Q: What does DFT-r2SCAN give for Ga2SbTe4 (I4/m)?
A: The density ρ is 5.567 g/cm^3, the mean nearest-neighbour distance is 2.712 Å, the length of lattice vector a is 8.211 Å, the lattice parameter c is 6.827 Å and the mean distance d_avg of the 2 nearest atoms from the Te site is 2.651 Å.

Q: What does DFT-r2SCAN give for Ca2Zn3Si (Fmmm)?
A: The density ρ is 4.07 g/cm^3.

Q: What does DFT-PBEsol give for orthorhombic intermetallic HfTl (Cmcm)?
A: The density ρ is 14.20 g/cm^3, the decomposition energy (negative if stable) is 145 meV per atom and the DOS at EF is 0.68 per eV per atom.

Q: What does r2SCAN+rVV10 give for monoclinic silver titanyl phosphate (C2/c) (no spin)?
A: The density ρ is 4.81 g/cm^3 and the atomization energy per atom is 5.63 eV/atom.

Task: estimate the r2SCAN+rVV10 result for a-Hf₀.₄₂Ti₀.₃₁Ta₀.₂₇O₂.₁₃ (remark: a learned potential made the glass).
Answer: density ρ 7.49 g/cm^3

Task: estimate the DFT-r2SCAN result for trigonal lutetium oxysulfide (P3̄m1).
Answer: density ρ 8.952 g/cm^3, mean nearest-neighbour distance 2.331 Å, length of lattice vector a 3.700 Å, lattice parameter c 6.479 Å and mean distance d_avg of the 4 nearest atoms from the Lu site 2.219 Å
Experiment gives it a density of 9.02 g/cm³ (hexagonal) and a = 3.708 Å (powder XRD).

Task: estimate the DFT-r2SCAN result for rhombohedral LiSrP (lithium strontium phosphide) (R3̄m).
Answer: density ρ 2.582 g/cm^3, mean nearest-neighbour distance 2.811 Å, length of lattice vector a 4.515 Å, lattice parameter c 27.44 Å and mean distance d_avg of the 6 nearest atoms from the Li site 2.616 Å

Task: estimate the DFT-r2SCAN result for rhombohedral Ga₇P₃N₃Sb (R3m).
Answer: density ρ 5.115 g/cm^3, mean nearest-neighbour distance 2.141 Å, length of lattice vector a 3.623 Å, lattice parameter c 63.79 Å and mean distance d_avg of the 4 nearest atoms from the N site 2.102 Å